First-principles data

compound & space group & case & experiment & method & remark & result \\
\hline
n = 3 Ruddlesden-Popper Ca4Ti3O10 & - & - & - & r2SCAN+U+rVV10 & - & bulk modulus B 174 GPa \\
BaScF5 & P4/mmm, No. 123 & - & - & B1WC & - & calculated E_g 7.12 eV \\
Ti4Si3GeTe4 & I-42m, No. 121 & - & - & hybrid DFT (HSE06) & doubtful: it includes the strain energy of another functional's geometry & TiGeTe–TiSiTe mixing energy (P4/nmm endmembers as reference) 5.097 meV atom⁻¹ \\
AgBiS2 & R-3m, No. 166 & - & - & HSE06 with spin–orbit coupling & - & Seebeck tensor component S_aa at 600 K without doping -5 μV K⁻¹; Seebeck tensor component S_aa at 900 K without doping 50 μV K⁻¹; intrinsic Seebeck coefficient along the c axis at 600 K 806 μV K⁻¹; intrinsic Seebeck coefficient along the c axis at 900 K 616 μV K⁻¹ \\
ZrGeO4 & Cmmm & - & - & hybrid DFT (HSE06) & - & unit-cell parameter a 6.505 angstrom; b 6.664 angstrom; unit cell dimension c 3.059 angstrom; density ρ 5.706 g cm⁻³; average nearest-neighbor distance ⟨d_NN⟩ 1.933 angstrom; shortest O–neighbor distance in the first coordination shell 1.877 angstrom \\
Co2Fe6VO8(PO4)3 & Pm, No. 6 & - & - & r2SCAN+U & not an altermagnet & degree of spin polarisation of a current flowing in the best direction 0.00 %; maximum altermagnetic splitting ΔE_max 0.00 eV; average AM spin splitting 0.000 eV \\
a-Si42.86N57.14 & - & carbon atom occupying a nitrogen site, mean over sites & - & hybrid DFT (HSE06) & this method failed its lab check in oxides; a learned potential made the glass & (+2/+1) CTL below the CBM 4.16 eV \\
ZrP2S6 & Fdd2, No. 43 & - & - & r2SCAN+rVV10 and r2SCAN & - & dimensionless Fröhlich hole–phonon coupling constant 2.03; hole polaron stabilization energy 79 meV; polaron-renormalised hole mass 2.6 m₀; average LO phonon energy 38 meV \\
YbCoIn2 & Cmcm, No. 63 & - & - & MACE-MPA-0 (machine-learned potential) & - & minimum optical phonon frequency ω_min at the Γ point (imaginary modes negative) 62.22 1/cm \\
C10H14CoN8O2 & P-1 & - & - & r2SCAN+rVV10 & - & minimum carbon–hydrogen bond distance d_min 1.09 angstrom; minimum carbon–nitrogen bond distance d_min 1.17 angstrom; minimum carbon–oxygen bond distance d_min 1.25 angstrom; minimum cobalt–nitrogen bond distance d_min 2.05 angstrom \\
Li4RhH4 & I4/m, No. 87 & - & - & DFT (r2SCAN) & - & maximum phonon energy 200 meV \\
BaCu2Si & P63/mmc, No. 194 & - & - & DFT (PBEsol) & - & volume per atom 20.6 Å³ per atom \\
Co & P4132 & -1.2% biaxial strain in the (001) plane & unstrained Co (P63/mmc): band gap = 0 eV (a metal, no gap) & hybrid DFT (HSE06) & - & calculated E_g 0.00 eV \\
SrLaGaO4 & I4mm, No. 107 & - & SrLaGaO4 (alloy, I4/mmm): static permittivity = 22 (microwave) & DFT (r2SCAN) & - & ε_s 26.6 \\
TaNbMo4 & Cmmm & - & - & DFT (r2SCAN) & - & ω_p 6.79 eV; √⟨v_F²⟩ 8.46 ×10⁵ m/s; λ × ρ_0 9.43 ×10⁻¹⁶ Ω m²; ħω_p,min 6.33 eV; maximum Drude plasma frequency 7.06 eV; ρ × λ (best axis) 8.64 ×10⁻¹⁶ Ω m² \\
Tl2MnTi2Se6 & C2/m, No. 12 & - & - & r2SCAN+rVV10 & - & net magnetic moment μ 0.45 Bohr magnetons per atom \\